Computed values

YFe2GeP (space group I4mm) by DFT-r2SCAN => unit cell dimension a 3.899 Å, c-axis lattice parameter 9.656 Å
Zn4OF6 (space group P63mc) by DFT-r2SCAN => E above hull 94 meV per atom, E_coh 3.60 eV/atom, density 5.72 g cm⁻³
Au2AsPSe8 (space group P1) by rVV10 => computed band gap 0.57 eV
LiFeV(PO4)2F2 (space group P1) by r²SCAN+U shifted to the HSE06 gap => energy at which direct absorption first reaches 1 per micrometre 3.19 eV, computed absorption onset energy minus bandgap 0.10 eV, energy at which direct absorption first reaches 10 per micrometre 3.90 eV, α_dir(589 nm) 0.00 per μm, photovoltaic efficiency limit of a 0.5 μm film from direct optical transitions 1.9 %
C2H5Cl (space group P21/c), P = 3 GPa by r²SCAN+D3(BJ) => unit cell dimension a 4.952 Å, b 9.113 Å, c-axis lattice parameter 7.123 Å, density 1.589 g cm⁻³, average nearest-neighbor distance ⟨dNN⟩ 1.176 Å, distance from hydrogen to the closest atom in its first coordination shell 1.083 Å; vs observed: C2H5Cl (P21/c): a = 5.282, b = 9.815 Å (single crystal, 100 K, single-crystal X-ray diffraction, on the paper's own axes)
strontium silicide (Sr5Si3) (space group I4/mcm) by DFT-r2SCAN => bulk modulus K 34 GPa
Cu2ZnSiSSe3 (space group Cm), +0.8% biaxial strain in the (001) plane by DFT-HSE06 => unit cell dimension a 7.762 Å, b 7.829 Å, c-axis lattice parameter 6.685 Å, density 4.891 g cm⁻³, average nearest-neighbor distance ⟨dNN⟩ 2.278 Å, distance from selenium to the closest atom in its first coordination shell 2.295 Å
Cs2SnCl3I (space group I4mm) by DFT-PBEsol (remark: doubtful) => lowest Γ-point phonon frequency excluding acoustic modes (imaginary reported as negative) 15.73 cm⁻¹
Ag2Sc2GeO6 (space group C2/m) by DFT-r2SCAN => rms vibrational amplitude of silver along a single axis at T = 298 K 0.119 Å, rms vibrational amplitude of scandium along a single axis at T = 298 K 0.087 Å, rms vibrational amplitude of germanium along a single axis at T = 298 K 0.071 Å, rms vibrational amplitude of oxygen along a single axis at T = 298 K 0.084 Å
Li3BN2 (space group P42/mnm) by r²SCAN+rVV10 => mh* along the lightest direction 1.00 m_e, depth of the highest opposite-spin valence state below the valence band maximum 0.00 eV, vertical energy spacing from the valence band edge to the next band below 0.00 eV
BaSrZrSnO6 (space group F-43m) by DFT-r2SCAN => NLO coefficient d_powder 0.06 pm/V, maximum SHG coefficient d for parallel pump and harmonic polarizations 0.09 pm/V, refractive index (RI) 2.029, nonlinear optical Miller delta δM 0.002 pm/V
PbGe8Si3 (space group P3m1) by PET-OMAD-S (machine-learned potential) => lowest Γ-point phonon frequency excluding acoustic modes (imaginary reported as negative) 28.32 cm⁻¹
MnAuSn2 intermetallic (space group P-3m1) by DFT-r2SCAN => ε′(633 nm) -16, ε2 at 633 nm 26
Cs3Bi intermetallic (space group Fm-3m), conduction-band electrons by HSE06 + spin-orbit coupling => thermopower S with 1e+18 carriers/cm³ at 900 K -248 μV K⁻¹, thermopower S with 1e+19 carriers/cm³ at 900 K -208 μV K⁻¹, thermopower S with 1e+20 carriers/cm³ at 900 K -86 μV K⁻¹
ordered LaCuAl0.5Ga2.5 (space group Amm2) by r²SCAN+D3(BJ)-ATM => density of states within about 0.2 eV of the Fermi energy 0.327 states/eV per atom
Hf6IrAl2 intermetallic (space group P-62m) by DFT-r2SCAN => L* (CIELAB colour) 75, CIELAB a* (+ red, − green) -1, CIELAB yellow-blue coordinate b* 0.00, CIE 1976 a,b chroma 1
α-Ge3N4(10-10)/orthorhombic InOF(101) heterojunction by r²SCAN+rVV10 with HSE06 band edges => barrier height for holes going from the film to the substrate 1.94 eV, barrier height for electrons going from the substrate to the film 2.62 eV
FeTe2O5Br (space group P21/c) by r²SCAN+U+rVV10 => abs(m_spin) on Fe (SOC) 3.93 μ_B
Na5Pr4Ge4O16F (space group I-4) by DFT-r2SCAN => elastic stiffness constant C11 132 GPa, elastic stiffness constant C12 71.8 GPa, elastic stiffness constant C13 60.7 GPa, elastic stiffness constant C33 144 GPa, elastic stiffness constant C44 42.4 GPa, elastic stiffness constant C66 33.1 GPa
Mg6Ga12Sn intermetallic (space group R-3) by DFT-r2SCAN => intraband plasma frequency 4.98 eV, vF,rms 7.20 ×10⁵ m/s, figure of merit ρ0λ 15.1 ×10⁻¹⁶ Ω m², minimum plasma frequency 4.77 eV, highest plasma frequency ωp in any direction 5.08 eV, figure of merit ρλ along the optimal transport axis 14.7 ×10⁻¹⁶ Ω m²
film of C15 YRh2(110) on orthorhombic YFeO3(100) by r²SCAN+rVV10 (remark: this method failed a lab check: work of separation) => ideal work of separation 2.54 J m-2
CaBPO5 (space group P3121) by r²SCAN+U ΔSCF, scaled to measurement => predicted lowest Ce³⁺ 4f → 5d excitation energy 4.30 eV
ordered BeSiAs0.5P1.5 (space group C2), O on the As site, at the chemical potential limit most favorable to the defect by r²SCAN with HSE06 band edges => defect formation energy at mid-gap 2.98 eV
Ni9Ge4B2 (space group I-42m) by DFT-r2SCAN => average Bader volume of Ni 10.5 Å3, average Bader volume of Ge 13.6 Å3, average Bader volume of B 7.0 Å3